Computed values

crystal; space group; system; functional; remark; mean atomic volume [Å3/atom]; measured
K3LiFeH6; R-3c; -; r²SCAN+rVV10; -; 13; -
monoclinic Cu2GeS3; -; +0.75% biaxial strain in the (001) plane; r²SCAN; -; 18; -
V2MoS8; Cmm2, no. 35; at 1 GPa; r²SCAN+D3(BJ); -; 25; -
PdNi3Ge2; P4mm, no. 99; -; r²SCAN; -; 13; -
NbVIr2; P4/mmm, no. 123; -; GGA-PBEsol; -; 15; -
InGaAl2P4; Cm, no. 8; -; HSE; -; 22; -
Sc2Mo4Si5; Ibam, no. 72; -; r²SCAN; -; 15; -
Zr6PtBi2; P-62m, no. 189; -; r²SCAN; -; 23; -
Ba4PuO5; I4; -; r²SCAN; -; 20; -
Y3Ge; P42/n, no. 86; -; r²SCAN; -; 28; -
TaNbN2; Imm2, no. 44; -2% biaxial strain in the (001) plane; vdW-DF2; -; 11; -
Ag2AuTlTiO4; P-42m; -; TPSS; -; 20; -
Na2PtS2; Cmc21; -; r²SCAN; -; 20; -
BaSn2O3; C2/c, no. 15; -; r²SCAN; -; 21; -
CrSnTaO6; P-31c, no. 163; -; r²SCAN+U; -; 11; -
TiTaGe; I4/mmm, no. 139; -; r²SCAN+rVV10; -; 17; -
Ag2Ga2SeSTe2; C2, no. 5; -; r²SCAN+SOC; -; 27; -
BaZrAsPO8; Cm, no. 8; -1.6% biaxial strain in the (001) plane; PET-OMAD-S+D3(BJ) (machine-learned potential); -; 15; -
Cu2Au7; P-31m, no. 162; -; LDA; -; 16; -
YPtPO; P4/nmm; -; AM05; -; 16; -
Mo2Al3; I4/mmm, no. 139; -2.4% biaxial strain in the (001) plane; HISS; -; 15; -
MnIr4Ge6; I-42m, no. 121; -; HSE; not the ground state; 17; -
Ir5Pt; P4/mmm; -; SevenNet-0 (machine-learned potential); -; 15; -
CaZrSe3; P2/m, no. 10; -; r²SCAN; -; 28; -
NiCu; Pm-3m, no. 221; -; LDA; -; 10; -
L12 FePd3; Pm-3m; at 2.5 GPa; LDA; -; 13; -
Zr6ScGa2C3; C2/m, no. 12; -; HISS; -; 17; -
CaCoCrWSe6; P1; -; r²SCAN; -; 22; -
CaY3Ru; P21/m; -; r²SCAN; -; 30; -
K2InCl5·H2O; Pnma, no. 62; -; r²SCAN; -; 23; volume 22.60 Å³/atom (diffraction)
Sb2O5; C2/c, no. 15; -; r²SCAN; -; 12; volume 11.37 Å³/atom (diffraction)
Mn2AgAu9; P4/mmm, no. 123; -; r²SCAN; -; 17; -